DFT results

- FrRbCu2Te2 [Cm, #8]: r2SCAN+rVV10 shifted to the HSE06 gap static index of refraction (electronic only) 2.38, optical dielectric constant 5.68, n at 589 nm 2.62, birefringence in the long-wavelength limit 0.434, birefringence at a wavelength of 589 nm 0.588, direct absorption onset at α = 1 μm⁻¹ 1.71 eV
- Rb3Cr2PuSe6 [C2/m, #12]: r2SCAN+rVV10 shifted to the HSE06 gap static index of refraction (electronic only) 2.51, optical dielectric constant 6.32, n at 589 nm 2.91, birefringence in the long-wavelength limit 0.298, birefringence at a wavelength of 589 nm 0.639, direct absorption onset at α = 1 μm⁻¹ 1.85 eV
- TlPb2Br5 [I4/mcm, #140]: r2SCAN+rVV10 shifted to the HSE06 gap static index of refraction (electronic only) 2.36, optical dielectric constant 5.58, n at 589 nm 2.50, birefringence in the long-wavelength limit 0.061, birefringence at a wavelength of 589 nm 0.075, Abbe coefficient 14
- SrMg2WN4 [Pmn21]: r2SCAN shifted to the HSE06 gap static index of refraction (electronic only) 2.22, optical dielectric constant 4.93, n at 589 nm 2.30, birefringence in the long-wavelength limit 0.011, birefringence at a wavelength of 589 nm 0.011, Abbe coefficient 21
- BaIn2Te2Se2 [Cccm, #66]: r2SCAN+rVV10 shifted to the HSE06 gap static index of refraction (electronic only) 2.57, optical dielectric constant 6.62, n at 589 nm 2.84, birefringence in the long-wavelength limit 0.322, birefringence at a wavelength of 589 nm 0.446, direct absorption onset at α = 1 μm⁻¹ 2.76 eV
- K2InSi4O10(OH) [P21/m, #11]: r2SCAN shifted to the HSE06 gap static index of refraction (electronic only) 1.56, optical dielectric constant 2.44, n at 589 nm 1.58, birefringence in the long-wavelength limit 0.007, birefringence at a wavelength of 589 nm 0.007, Abbe coefficient 71
- RbAuI3 [C2/m]: r2SCAN+rVV10 shifted to the HSE06 gap static index of refraction (electronic only) 2.99, optical dielectric constant 8.95, birefringence in the long-wavelength limit 1.220, birefringence at a wavelength of 589 nm 1.004, direct absorption onset at α = 1 μm⁻¹ 0.94 eV
- AcBeH5 [R-3c, #167]: r2SCAN shifted to the HSE06 gap static index of refraction (electronic only) 2.27, optical dielectric constant 5.15, n at 589 nm 2.38, birefringence in the long-wavelength limit 0.118, birefringence at a wavelength of 589 nm 0.144, Abbe coefficient 16
- V2MoSiO6 [P1, #1]: r2SCAN+U shifted to the HSE06 gap static index of refraction (electronic only) 2.29, optical dielectric constant 5.24, n at 589 nm 2.68, birefringence in the long-wavelength limit 0.161, birefringence at a wavelength of 589 nm 0.600, direct absorption onset at α = 1 μm⁻¹ 1.93 eV
- CaAcBiTe [R3m]: r2SCAN+rVV10 shifted to the HSE06 gap static index of refraction (electronic only) 3.08, optical dielectric constant 9.51, n at 589 nm 3.56, birefringence in the long-wavelength limit 0.059, birefringence at a wavelength of 589 nm 0.006, direct absorption onset at α = 1 μm⁻¹ 1.45 eV
- GeS [P21/m, #11]: r2SCAN+rVV10 shifted to the HSE06 gap static index of refraction (electronic only) 3.67, optical dielectric constant 13.5, n at 589 nm 4.46, birefringence in the long-wavelength limit 1.112, birefringence at a wavelength of 589 nm 2.555, direct absorption onset at α = 1 μm⁻¹ 0.83 eV [experiment: GeS (Pnma): refractive index = 3.5 (single crystal, 298 K, zero-frequency limit, electronic part only), electronic permittivity = 14.8 (along c)]
- LaNdN2 [R-3m, #166]: r2SCAN shifted to the HSE06 gap static index of refraction (electronic only) 3.48, optical dielectric constant 12.1, n at 589 nm 2.65, birefringence in the long-wavelength limit 0.029, birefringence at a wavelength of 589 nm 0.004, direct absorption onset at α = 1 μm⁻¹ 0.77 eV
- Ga2Te3 [C2/m, #12]: r2SCAN+rVV10 shifted to the HSE06 gap static index of refraction (electronic only) 3.28, optical dielectric constant 10.8, n at 589 nm 3.73, birefringence in the long-wavelength limit 0.576, birefringence at a wavelength of 589 nm 0.828, direct absorption onset at α = 1 μm⁻¹ 0.89 eV
- AuInF6 [P41212, #92]: r2SCAN shifted to the HSE06 gap static index of refraction (electronic only) 1.66, optical dielectric constant 2.74, n at 589 nm 1.68, birefringence in the long-wavelength limit 0.079, birefringence at a wavelength of 589 nm 0.087, Abbe coefficient 41
- Li2MnRhO6 [C2, #5]: r2SCAN shifted to the HSE06 gap static index of refraction (electronic only) 2.97, optical dielectric constant 8.81, n at 589 nm 2.95, birefringence in the long-wavelength limit 0.621, birefringence at a wavelength of 589 nm 1.077, direct absorption onset at α = 1 μm⁻¹ 1.59 eV
- TlSn2MoF8 [P-1, #2]: r2SCAN+U shifted to the HSE06 gap static index of refraction (electronic only) 1.87, optical dielectric constant 3.51, n at 589 nm 1.95, birefringence in the long-wavelength limit 0.119, birefringence at a wavelength of 589 nm 0.184, Abbe coefficient 13